Computed values

## LiNbO3-type MgTiO3 (R3c), +2% biaxial strain in the (10-10) plane
rigid-ion Morse (force field) results
volume: 10.6 Å^3/atom
experiment: unstrained MgTiO3 (R-3): volume 10.25 Å³/atom (diffraction)

## a-S0.39Se0.34As0.27
r2SCAN with HSE06's shift results
remark: a learned potential made the glass; this method failed a lab check: Tauc gap, between like materials
theoretical Tauc optical gap: 1.784 eV

## antiferroelectric orthorhombic NbNaO3 (Pbcm, orthorhombic), on the r2SCAN structure
CAM-B3LYP results
theoretical band gap: 6.99 eV
experiment: band gap 3.4 eV (photoconductivity)

## Ga3PAsSb (Imm2)
PBEsol results
volume: 23.6 Å^3/atom

## Pt3BiO8 (P63mc, hexagonal), at 300 K
r2SCAN results
cubic anharmonic force as a percentage of the harmonic force at classical thermal displacements: 12
percentage contribution of four-phonon processes to the scattering of heat-carrying phonons: 3
percentage contribution of tunneling to thermal conductivity: 3

## Ba4OF6 (P42/nmc, tetragonal)
r2SCAN results
rms atomic displacement of barium per Cartesian direction at 298 K: 0.098 Å
rms atomic displacement of oxygen per Cartesian direction at 298 K: 0.109 Å
rms atomic displacement of fluorine per Cartesian direction at 298 K: 0.123 Å

## PdRu2V (P4/mmm, tetragonal)
r2SCAN results
Ru quadrupolar coupling constant CQ (absolute value): 11.2 MHz
highest Ru NQR frequency: 3.35 MHz
principal EFG component Vzz at the Pd site: -1.14 ×10²¹ V/m²
η of the EFG at Pd: 0.00
Pd quadrupolar coupling constant CQ (absolute value): 18.2 MHz
highest Pd NQR frequency: 5.45 MHz

## Sr2InNpS6 (P21/c)
r2SCAN+rVV10 results
avg. Bader charge (Sr): 1.56 e
avg. Bader charge (In): 1.45 e
avg. Bader charge (Np): 2.02 e
avg. Bader charge (S): -1.10 e